Simulation summary

Within HSE06+SOC, CB electrons in TaGaO$_{4}$ (C2/m, no. 12) is found to have a Seebeck coefficient at 600 K and a carrier concentration of 1e+18 cm⁻³ of -732 μV K⁻¹, a Seebeck coefficient at 600 K and a carrier concentration of 1e+19 cm⁻³ of -534 μV K⁻¹, a Seebeck coefficient at 600 K and a carrier concentration of 1e+20 cm⁻³ of -336 μV K⁻¹ and a Seebeck coefficient at 600 K and a carrier concentration of 1e+21 cm⁻³ of -148 μV K⁻¹.
SnGe$_{2}$O$_{4}$ (P4$_{2}$/mbc, no. 135) (at 300 K) was studied in r2SCAN meta-GGA, where its lattice thermal conductivity (k$_{L}$) equals 9.1 W/m·K, its isotopically pure lattice thermal conductivity equals 9.3 W/m·K, its phonon thermal conductivity κ$_{ph}$ in grains of size 100 nm equals 4.7 W/m·K, its lattice thermal diffusivity equals 4.1 mm²/s, its isochoric volumetric heat capacity equals 2.21 MJ/(m³ K) and its heat-capacity-weighted anharmonic phonon linewidth as a percentage of frequency equals 2.1.
Within r2SCAN meta-GGA, SrHfGe2O7 (C2) is found to have a k²_max (thickness-shear mode) of 7.0 %, a largest effective transverse piezoelectric coefficient of a clamped film of 0.97 C m⁻² and an energy harvesting figure of merit in the optimum orientation of 6.7 GPa.
YRbF$_{4}$ (P4/mmm, no. 123) was studied in DFT (PBEsol), where its wavenumber of the lowest-lying optical phonon at the Brillouin zone centre (negative if imaginary) equals 92.64 1/cm, its lattice thermal conductivity (κ$_{xx}$ + κ$_{yy}$ + κ$_{zz}$)/3 at 300 K equals 3.861 W/m·K, its lattice thermal conductivity perpendicular to the c axis at 300 K equals 4.517 W/m·K, its c-axis lattice thermal conductivity at 300 K equals 2.549 W/m·K and its isotropic average of the lattice thermal conductivity tensor at 300 K in the absence of isotopic disorder equals 3.866 W/m·K.
AuPdCs$_{2}$Br$_{6}$ (I4/mmm, no. 139) was studied in r²SCAN+rVV10, where its calculated bandgap equals 0.00 eV.
Within HSE06, as a correction to r²SCAN+rVV10, the (21$\bar{3}$1) HgBe$_{6}$H$_{12}$ surface (R$\bar{3}$, no. 148) (against: Si) is found to have a HSE06 depth of the valence band maximum below the vacuum level of 6.46 eV and a surface HSE06 electron affinity of 1.98 eV.
Within r²SCAN+rVV10 with HSE06 band edges, a sulfur interstitial in MoWS$_{4}$ (P$\bar{6}$m2, no. 187) (in the growth that favours it most) (remark: further charges may be stable) is found to have a defect formation energy at the valence band maximum (q = 0) of 3.31 eV, a defect formation energy at the valence band maximum (q = -1) of 4.97 eV and a defect formation energy at the valence band maximum (q = -2) of 6.16 eV.
the Ti(0001) [P6$_{3}$/mmc]/MgTiO$_{3}$(0001) [R$\bar{3}$] interface was studied in r²SCAN+rVV10 (remark: this method failed a lab check: work of separation), where its ideal work of separation (W$_{sep}$) equals 2.67 J m⁻².
Ba2NiPdN (P4/mmm) was studied in r2SCAN meta-GGA (remark: metallic, and in good metals electrons carry most of the heat), where its B/G equals 2.21, its longitudinal elastic wave velocity (v$_{l}$) equals 3.98 km s⁻¹, its shear-wave speed c$_{s}$ equals 2.12 km s⁻¹, its average sound velocity equals 2.36 km s⁻¹, its Debye temperature (Θ$_{D}$) equals 247 K and its minimum lattice thermal conductivity equals 0.57 W/m·K.
Pd$_{9}$Nb$_{2}$Sc (I4/mmm, no. 139) was studied in r2SCAN meta-GGA (remark: metallic, and in good metals electrons carry most of the heat), where its B/G equals 2.40, its longitudinal elastic wave velocity (v$_{l}$) equals 5.28 km s⁻¹, its shear-wave speed c$_{s}$ equals 2.73 km s⁻¹, its average sound velocity equals 3.06 km s⁻¹, its Debye temperature (Θ$_{D}$) equals 365 K and its minimum lattice thermal conductivity equals 0.96 W/m·K.
HfLa$_{3}$N$_{4}$ (Cmmm, no. 65) was studied in r2SCAN meta-GGA, where its Bader volume averaged over La sites equals 19.4 Å3, its Bader volume averaged over Hf sites equals 12.2 Å3 and its Bader volume averaged over N sites equals 15.2 Å3.
Nb$_{2}$Co$_{4}$O$_{9}$ (P$\bar{3}$c1, no. 165) was studied in PBE0, where its Co spin moment equals 2.62 μB. In the lab, Nb2Co4O9 (P-3c1) shows an ordered moment of 2.32 μB (trigonal, for Co, neutron diffraction).
Y$_{5}$SeS$_{4}$ (C2/m, no. 12) was studied in r2SCAN meta-GGA, where its ΔE$_{f}$ equals -2.21 eV atom⁻¹.
ScZr6Rh2 (C2/m) was studied in r2SCAN meta-GGA, where its shear modulus equals 45.7 GPa, its Young's modulus of elasticity equals 119 GPa, its Poisson ratio equals 0.30, its ρ equals 7.15 g/cm3, its bulk modulus of elasticity equals 99.8 GPa and its A^U equals 0.21.
Within r2SCAN meta-GGA, AlScSr$_{2}$O$_{5}$ (Cmc2$_{1}$, no. 36) is found to have an effective mass of electrons of 0.88 m_e.
S on Ga's site in InGaS3 (Cmc21) was studied in r²SCAN+rVV10 with HSE06 band edges, where its zero-phonon energy for hole capture at a centre of charge -1 equals 1.45 eV, its reorganization energy for hole capture by the q = -1 defect equals 0.45 eV, its mean phonon energy ħω for hole capture at q = -1 equals 22 meV, its lower bound to the Huang-Rhys S factor for hole capture at a centre in charge state -1 equals 20.2, its classical activation barrier to radiationless hole capture at a centre of charge -1 equals 0.55 eV and its vertical emission energy for radiative hole capture by the -1 state equals 1.00 eV.
Within r2SCAN meta-GGA, IrCo$_{6}$Fe$_{5}$ (Cmmm, no. 65) is found to have an ω$_{p}$ of 4.81 eV, a √⟨v_F²⟩ of 4.46 ×10⁵ m/s, a figure of merit ρ$_{0λ}$ of 12.4 ×10⁻¹⁶ Ω m², a lowest Drude plasma frequency of 3.86 eV, a ħω_p (max) of 5.53 eV and a product of resistivity and electron mean free path along the most favourable axis of 9.75 ×10⁻¹⁶ Ω m².
Within DFT-LDA, the (010) SnNi$_{2}$Y$_{2}$ surface (Immm, no. 71) (8.3 Å film) (remark: doubtful: it includes the strain energy of another functional's geometry) is found to have an E$_{surf}$ of 1.46 J m⁻².
Pd$_{5}$Sc$_{6}$Si (Cmmm, no. 65) was studied in r2SCAN meta-GGA, where its volume equals 17.9 Å³ per atom.
In$_{5}$Co$_{2}$Hf$_{4}$ (P2/m, no. 10) was studied in r2SCAN meta-GGA, where its calculated band gap with SOC equals 0.00 eV.
Within r2SCAN meta-GGA, PbNiLu (P$\bar{6}$2m, no. 189) (remark: has imaginary modes) is found to have a most imaginary phonon frequency of -20 1/cm and a max. phonon frequency of 192 1/cm.
Within optB88-vdW, Cd$_{4}$BeS$_{5}$ (I$\bar{4}$, no. 82) (at 0.5 GPa) is found to have a volume of 22.8 Å³ per atom.
Co$_{3}$Mg$_{2}$P (R$\bar{3}$m, no. 166) was studied in r2SCAN meta-GGA, where its magnetization equals 0.34 T and its P(E$_{F}$) equals -19 %.
Within r2SCAN meta-GGA, glassy Ta$_{0.91}$W$_{0.09}$O$_{2.545}$ (remark: a learned potential made the glass) is found to have a static dielectric constant of 18.213.
Eu$_{2}$CuS$_{2}$O$_{14}$Te$_{2}$ (P$\bar{1}$, no. 2) was studied in r²SCAN+U, where its absolute difference between majority- and minority-spin VBM energies equals 0.20 eV and its opposite-spin CBM relative to the overall CBM equals 2.19 eV.
Within PBE0, F on O's site next to Sr on Zr's site in monoclinic ZrO2 (P21/c) (remark: the host may rearrange around F_O–Sr_Zr(+1)) is found to have a (+1/-1) CTL above the VBM of 1.48 eV.
Ir$_{6}$TaSc (P4/mmm, no. 123) was studied in r2SCAN meta-GGA, where its ω$_{p}$ equals 5.62 eV, its √⟨v_F²⟩ equals 5.09 ×10⁵ m/s, its figure of merit ρ$_{0λ}$ equals 8.79 ×10⁻¹⁶ Ω m², its lowest Drude plasma frequency equals 5.55 eV, its ħω_p (max) equals 5.66 eV and its product of resistivity and electron mean free path along the most favourable axis equals 8.70 ×10⁻¹⁶ Ω m².
RhCrF$_{6}$ (R$\bar{3}$, no. 148) (temperature: 300, mass of: Rh, mass: 27.0) was studied in Boltzmann equation in the hybrid HSE06, with Rh's mass set to 27 (remark: without scattering by spins), where its HSE06 Boltzmann-transport mean phonon thermal conductivity at 300 K with mass substitution on one element equals 19.13 W/m·K, its phonon thermal conductivity κ$_{ph}$ in the best heat-conducting direction at 300 K from HSE06 Boltzmann transport, with the mass of one atomic species altered equals 25.28 W/m·K, its lowest directional κ$_{L}$ at 300 K from the HSE06 phonon Boltzmann transport equation with one element's mass modified equals 16.06 W/m·K, its lattice thermal conductivity anisotropy ratio κ$_{max}$/κ$_{min}$ at 300 K (BTE, HSE06, one element's mass changed) equals 1.57, its HSE06-BTE mean phonon thermal conductivity κ$_{ph}$ at 300 K with no isotope disorder and the mass of one element substituted equals 19.15 W/m·K and its HSE06 phonon BTE thermal conductivity in the a direction at 300 K with a modified mass for one atomic species equals 16.06 W/m·K.
Within r2SCAN meta-GGA, Sn$_{2}$Co$_{2}$Y$_{2}$C (C2/m, no. 12) is found to have a bulk elastic modulus of 105 GPa.
Al$_{2}$Co$_{3}$Si$_{3}$O$_{12}$ garnet was studied in DFT-LDA, where its volume equals 9.0 Å³ per atom. In the lab, it shows a volume of 9.41 Å³/atom (diffraction).
Mo$_{2}$CuO$_{7}$ (P2/c, no. 13) was studied in r²SCAN shifted to the HSE06 gap, where its zero-frequency electronic refractive index equals 2.00, its high-frequency dielectric constant ε$_{∞}$ equals 3.99, its refractive index at a wavelength of 589 nm equals 2.05, its Δn (long-wavelength limit) equals 0.198, its birefringence (λ = 589 nm) equals 0.228 and its Abbe number equals 24.
Within r²SCAN+rVV10, Hg4SiO4 (Cc) is found to have a volume of 17.4 Å³ per atom.